At the r2SCAN level, Ti4GePN2 [P-6m2] shows a stiffness coefficient c11 of 298 GPa, a stiffness coefficient c12 of 121 GPa, a stiffness coefficient c13 of 131 GPa, a stiffness coefficient c33 of 359 GPa and a stiffness coefficient c44 of 154 GPa.
At the GW (G₀W₀@r2SCAN) level, Sn2TiBa3O9 [P-3m1] shows a calculated smallest direct band-gap energy Eg,dir of 4.89 eV, a spectral weight of the quasiparticle peak at the VBM of 0.75, a QP renormalization factor Z_CBM of 0.79, a calculated electronic band gap Eg with SOC included of 4.68 eV and a calculated direct band gap with SOC of 4.90 eV.
According to PBEsol, GaMg2Ge [P21/m] has a density of electronic states g(E) within roughly 0.2 eV on either side of the Fermi level of 0.243 states/eV per atom, a G_Hill of 24.65 GPa, a VRH Young's modulus of 64.35 GPa, a VRH Poisson's ratio of 0.305, a longitudinal acoustic velocity (polycrystalline average) of 4.669 km s⁻¹ and an aggregate shear-wave velocity VS of 2.473 km s⁻¹.
Measurements on TiMgLi2O4 (alloy, Fm-3m) find a static permittivity of 17.25 (microwave resonance at 9.86 GHz). At the r2SCAN level, TiMgLi2O4 [Pc] shows a static relative permittivity of 6.8.
At the r2SCAN level, In2MgCa3 [Cmmm] (remark: metallic, and in good metals electrons carry most of the heat) shows a ratio of bulk to shear moduli (K/G) of 1.63, a longitudinal wave velocity of 4.17 km s⁻¹, a transverse speed of sound of 2.42 km s⁻¹, an average sound velocity of 2.68 km s⁻¹, a T_Debye of 260 K and a κL,min of 0.53 W m-1 K-1.
At the r2SCAN level, a (1 0 0)-oriented SnPdSrGe2 surface [I4mm] (top layer SnPdSrGe2, then SnPdSrGe2) shows a change in distance of the outermost Pd atoms from the slab midplane on relaxation of -0.26 Å, a change in distance of the outermost Sn atoms from the slab midplane on relaxation of 0.16 Å and a change in distance of the outermost Sr atoms from the slab midplane on relaxation of -0.09 Å.
According to r2SCAN, Co2MgYGe2 [P-3m1] has a plasma frequency of 4.31 eV, a root-mean-square Fermi velocity of 4.83 ×10⁵ m/s, a ρλ of 14.0 ×10⁻¹⁶ Ω m², a plasma frequency along the direction where it is lowest of 3.12 eV, a maximum plasma frequency of 4.79 eV and a ρλ product along the best axis of 11.2 ×10⁻¹⁶ Ω m².
At the LDA+U level, HfMnF6 [Fm-3m] (FM configuration) shows a max. atomic spin moment ms of 4.678 μ_B.
According to r2SCAN+rVV10, TiTe3 [Cmcm] has a heat of formation of -0.58 eV per atom.
According to r2SCAN+U, Mn2MgF6 [R-3] has an average on-site IFC (Mg) of 201 N/m, an average on-site IFC (Mn) of 172 N/m and an average on-site IFC (F) of 107 N/m.
At the r2SCAN with HSE06's shift level, glassy TiO2-TeO2 (molar ratio 84:16) (remark: a learned potential made the glass) shows a calculated optical gap E_opt from Tauc extrapolation of 3.785 eV and a refractive index at a wavelength of 633 nm of 2.367.
At the r2SCAN+rVV10 level, HfYSb [P4/nmm] (remark: metallic, and in good metals electrons carry most of the heat) shows a r²SCAN Wiedemann-Franz electronic thermal conductivity κel at 300 K of 19 W m-1 K-1, a ratio of bulk to shear moduli (K/G) of 1.97, a longitudinal wave velocity of 4.26 km s⁻¹, a transverse speed of sound of 2.34 km s⁻¹, an average sound velocity of 2.61 km s⁻¹, a T_Debye of 267 K and a κL,min of 0.59 W m-1 K-1.
According to r2SCAN with HSE06 band edges, the CaSi/Ge (110) interface has an n-type Schottky barrier height of 0.578 eV and a p-type Schottky barrier height of 0.0750 eV.
At the HSE06 with spin–orbit coupling level, holes in YCuSnSe2S [Cmcm] shows an absolute Seebeck coefficient S(T = 300 K) at doping level N = 1e+18 cm⁻³ of 468 uV/K, an absolute Seebeck coefficient S(T = 300 K) at doping level N = 1e+19 cm⁻³ of 280 uV/K, an absolute Seebeck coefficient S(T = 300 K) at doping level N = 1e+20 cm⁻³ of 153 uV/K and an absolute Seebeck coefficient S(T = 300 K) at doping level N = 1e+21 cm⁻³ of 93 uV/K.
At the r2SCAN+rVV10 level, a R-3m Ti5Al2C3 (0001)/P-3m1 Ta2C (0001) stack shows a work of separation W_sep of 5.28 J/m², a shortest interatomic distance across the interface of 2.98 Å and an interfacial contact potential of -0.284 eV.
According to r2SCAN+rVV10, RbZr2Se6 [Immm] has a Rb 4p orbital occupancy per atom of 6.0, a band center ε_4p − EF of occupied Rb states of -11.97 eV, a Zr 4d orbital occupancy per atom of 2.7, a Se 4p orbital occupancy per atom of 4.5 and a band center ε_4p − EF of occupied Se states of -3.32 eV.
At the r2SCAN level, Pb13O10Br6 [C2/c] shows a cell volume per atom of 24.9 A^3/atom.
At the r2SCAN level, ZnPt5Ni2 [Pbam] shows a Ni 3d orbital occupancy per atom of 8.7, a band center ε_3d − EF of occupied Ni states of -2.01 eV, a Pt 5d orbital occupancy per atom of 9.1, a band center ε_5d − EF of occupied Pt states of -3.47 eV, a Zn 3d orbital occupancy per atom of 10 and a band center ε_3d − EF of occupied Zn states of -7.19 eV.
According to r2SCAN, Co2Sr2P2N [C2/m] has a relative change in magnetic moment per unit volumetric strain, (dM/M)/(dV/V) of 2.39 and a bulk modulus −V(∂P/∂V) of 74.6 GPa.
According to PBEsol+DMFT at 600 K with a fixed double counting, paramagnetic, Nb2FeC [R-3m] (double counting: fixed, bands: pbesol, kelvin: 600) has a calculated paramagnetic-phase band gap from dynamical mean-field theory of 0.0 eV, a largest long-time local moment (z component, paramagnetic DMFT) of 2.00 μ_B and a highest DMFT-calculated instantaneous local moment along the quantization axis of 2.45 μ_B.
At the r2SCAN with the coupling to phonons level, GaCo3Zr3 [Cmcm] shows a γ (r2SCAN) of 16.10 mJ/(mol K²).
According to HSE06, InPSe2S2 [C2] has a calculated energy band gap of 2.74 eV.
According to r2SCAN+rVV10 with HSE06 band edges, a sulfur-on-bismuth antisite defect in InBiS3 [P21/m] (in the growth limit that most favours this defect) has a formation energy at the VBM for charge state +1 of 0.16 eV, a formation energy at the VBM for charge state 0 of 0.88 eV and a formation energy at the VBM for charge state -1 of 1.83 eV.
At the r2SCAN+rVV10 level, PrP [Fm-3m] shows a Pr 5d projected DOS at the Fermi level (states/eV per Pr atom) of 0.068 and a P 3p projected DOS at the Fermi level (states/eV per P atom) of 0.096.